Calculated properties

| Crystal | Space group | measured | Functional | Bulk modulus [GPa] |
|---|---|---|---|---|
| intermetallic VRh2Ga | I4/mmm | - | MACE-MPA-0 (machine-learned potential) | 198 |
| aluminum sulfide Al5S6 | C2/m | - | PET-OMat-S (machine-learned potential) | 65 |
| intermetallic CaCdCu | P4/nmm | - | MACE-MPA-0 (machine-learned potential) | 39 |
| SrN3F | P2_1/m | - | r²SCAN | 37 |
| intermetallic BaPtAuZn2 | I4mm | - | r²SCAN | 72 |
| manganese cobalt arsenide Mn3Co4As | I4/mmm | - | r²SCAN | 204 |
| cubic BAs | F-43m | bulk modulus = 148 GPa (zinc blende) | RPBE | 125 |
| potassium calcium zirconium sulfide K2CaZrS4 | P2/m | - | PET-MAD-S 1.6 (machine-learned potential) | 47 |
| indium aluminum phosphide InAl2P3 | I-4m2 | - | PBEsol | 80 |
| Mn5ON4 | Immm | - | r²SCAN | 179 |
| stannite silver zinc tin sulfide | - | - | r²SCAN | 62 |
| MgRh6Al5 | Immm | - | r²SCAN | 200 |
| Co2GeO3 | P-1 | - | r2SCAN+U | 73 |
| N2H8MgF4 | P2_1/c | - | r2SCAN+rVV10 | 52 |
| WCs2O2S2 | C2/c | - | SevenNet-l3i5 (machine-learned potential) | 8 |
| Ag2AuIn | P3m1 | - | LDA | 121 |
| intermetallic LaPdGa5 | P4/mmm | - | r²SCAN | 78 |
| intermetallic Nb3Mo7 | P4/mmm | - | r²SCAN | 243 |
| NbFeP2 | Pnma | - | r²SCAN | 161 |
| Ca3Ni2Si4 | C2/m | - | r²SCAN | 74 |
| Li6FeCl8 | I4/mmm | - | r2SCAN+U | 31 |
| intermetallic TaMo6Cr | Cmmm | - | PBEsol | 268 |
| RuAl2 | Pnma | - | HSE06 | 180 |
| lanthanum yttrium oxide LaY7O12 | C2/c | - | r²SCAN | 145 |